Computed values

crystal, space group, system, theory, remark, highest-frequency Γ mode without LO–TO splitting [1/cm], expt.
GeBi2Te4, R-3m, "-1.5% uniaxial strain along [0001], other dimensions held", r2SCAN+rVV10, without LO-TO splitting, 153, "unstrained GeBi2Te4 (R-3m): highest zone-centre phonon 152 cm⁻¹ (single crystal, 300 K, Raman scattering)"
Sn2Ge2SSe3, R3m, +0.75% uniaxial strain along [11-20], DFT (PBEsol), doubtful: it relaxed to a cell whose proportions differ from the given one's by over 8%; without LO-TO splitting, 217, -
cubic Cs₂AgPbF₆, "Fm3̄m, #225", -, r2SCAN meta-GGA, without LO-TO splitting, 313, -
K2BeO2, P21/c, -, r2SCAN meta-GGA, without LO-TO splitting, 1182, -
YGaCO, R-3m, -4.5% uniaxial strain along [1-100], DFT (PBEsol), without LO-TO splitting, 650, -
tetragonal Co₃In₂, "P4/mmm, #123", -, MACE-MPA-0 (machine-learned potential), without LO-TO splitting, 211, -
Na2ZnSnSeS3, Cm, -, r2SCAN meta-GGA, without LO-TO splitting, 336, -
In5PSb4, Imm2, -, r2SCAN meta-GGA, without LO-TO splitting, 299, -